Simulation summary

VCoSiGe in Pmm2, m/n superlattice, m = 1, n = 1; DFT (PBEsol); volume 12.6 Å3/atom
Mo2IrAg2Pt3 in Pmm2, -3% uniaxial strain along [001]; PET-OMat-S (machine-learned potential); volume 15.5 Å3/atom
YCo2SiP in I4mm; SevenNet-l3i5 (machine-learned potential); volume 14.3 Å3/atom
Ti4Pd2SiGe3 in Amm2; r2SCAN+SOC; volume 15.5 Å3/atom
Hf3TaAl2C2 in P3m1; optB88-vdW; volume 16.1 Å3/atom
La5SbP4 in Immm; DFT (r2SCAN); volume 29.4 Å3/atom
Si2OSe3 in P-4n2; DFT (r2SCAN); volume 25.1 Å3/atom
Sr2Mg3AlSn4 intermetallic in P-4m2; DFT (r2SCAN); volume 27.6 Å3/atom
Na4NiI6F in Cm; r2SCAN+U+rVV10; volume 31.7 Å3/atom
Sc3Se2Te2 in C2/m; r2SCAN+D3(BJ); volume 25.4 Å3/atom
K2TiSi6O15 in P21; DFT (r2SCAN); volume 13.6 Å3/atom [measured: volume 13.58 Å³/atom (293 K, diffraction)]
Pb7Ti9O32 in Fmm2, no spin; hybrid DFT (HSE06); volume 11.8 Å3/atom
A15 triniobium aluminide in Pm-3n; BLYP; volume 18.2 Å3/atom
MnFeZn2 intermetallic in Fm-3m; DFT (r2SCAN); volume 13.3 Å3/atom
Nb2Ni2Pd intermetallic in P4/mbm; DFT (r2SCAN); volume 14.4 Å3/atom
Pt4AgAu4 intermetallic in I4/mmm; DFT (r2SCAN); volume 16.4 Å3/atom
AsNS2F6 in C2/m, pressurized to 4 GPa; PET-OMat-S+D3(BJ) (machine-learned potential); volume 13.7 Å3/atom
Pt3Al intermetallic in I4/mcm; DFT (PBEsol); volume 14.5 Å3/atom
ScNbP2 (scandium niobium phosphide) in R-3m; TM; volume 16.9 Å3/atom
Ga2S2Te in I41md, +1% [100] uniaxial strain; DFT (r2SCAN); volume 26.1 Å3/atom
ScGe3N5 in P21/m; DFT (r2SCAN); volume 12.7 Å3/atom
MoCuNi2 intermetallic in I-4m2; DFT (r2SCAN); volume 11.9 Å3/atom
Nd2NiMnO6 double perovskite; r2SCAN+U; volume 11.4 Å3/atom
LiV6OF23 in Cm; r2SCAN+U+rVV10; volume 11.3 Å3/atom